At the r²SCAN+rVV10 level, RbBr₂ (space group C2/m, No. 12) (remark: without LO-TO splitting) shows a highest phonon wavenumber at q = 0 (without LO–TO splitting) of 206 cm⁻¹. At the r²SCAN+rVV10 level, CsYCdSe3 (space group Cmcm) shows an average volume per atom of 31 Å³ per atom. Experiment gives it a volume of 30.91 Å³/atom (153 K, diffraction). According to HSE06, OsBi₂ (space group Pnnm, No. 58) has a computed band-gap energy of 0.5 eV. At the r²SCAN+rVV10 level, WPo₃O₉ (space group P-3, No. 147) shows a ΔEf of -1.4 eV per atom. At the r²SCAN+rVV10 level, Pd₆S (space group P-31c, No. 163) shows a transport spin polarisation Pt (negative for minority spin) of 0.0 %, a Fermi velocity (RMS average) of 3.45 10⁵ m/s, a lowest plasma frequency ωp along any direction of 3.12 eV, a ρλ product of 15.7 10⁻¹⁶ Ω m², a resistivity × electron MFP, best axis of 15.4 10⁻¹⁶ Ω m² and a ρ × λ (worst-case axis) of 16.1 10⁻¹⁶ Ω m². At the PBEsol level, NaTl-type LiAl (biaxially strained by +2% in the (001) plane) shows a ρλ figure of merit for basal-plane transport of 28.80 10⁻¹⁶ Ω m², a ρ0λ along c of 55.38 10⁻¹⁶ Ω m², an energy relative to the unstrained structure of 2.039 meV atom⁻¹ and an average in-plane normal stress (+ tensile, − compressive) of 1.149 GPa. At the PBEsol level, Li₂Ba₆Cd₂S₉ (space group P3m1, No. 156) shows an average volume per atom of 28 Å³ per atom. According to PET-OMat-S (machine-learned potential), NiAgRu2 (space group I4/mmm) has an average volume per atom of 14 Å³ per atom. At the r2SCAN level, CePt₄In (space group F-43m, No. 216) shows an average volume per atom of 18 Å³ per atom. According to PBE, the point defect Hf_{Ti} in TiWAl₆ (space group P4/mmm, No. 123) (1/4 substitution) has a substitutional energy of 0.2 eV. According to r2SCAN, Na₄(CO₃)F₂ (space group P1, No. 1) has a ΔEf of -2.3 eV per atom. At the r2SCAN level, FeCoAl (space group Cmmm, No. 65) shows a largest site-resolved magnetic moment of 2.87 μ_B, a saturation magnetic polarisation Js of 1.17 T, an abs(P(EF)) of 17 % and an energetic preference for ferromagnetism over the lowest-lying alternative ordering of 12 meV per magnetic atom. According to r²SCANh, Ca₂Mg₃ZnP₄ (space group Pm, No. 6) has a ΔEf of -1.1 eV per atom. At the r²SCAN+rVV10 level, ZrO(OH)₂·6H₂O (space group P2/m, No. 10) shows a total magnetic moment per atom of 0.0 Bohr magnetons per atom. According to r2SCAN, Tl₄BSe₃Br (space group R3m, No. 160) has a theoretical density of 6.75 g/cc, a decomposition energy (negative if stable) of 37 meV atom⁻¹ and a cohesive energy of the solid of 3.10 eV per atom. According to r2SCAN, sanmartinite (ZnWO₄) has an average volume per atom of 11 Å³ per atom. When it is measured, the volume is 11.07 Å³/atom (293 K, diffraction).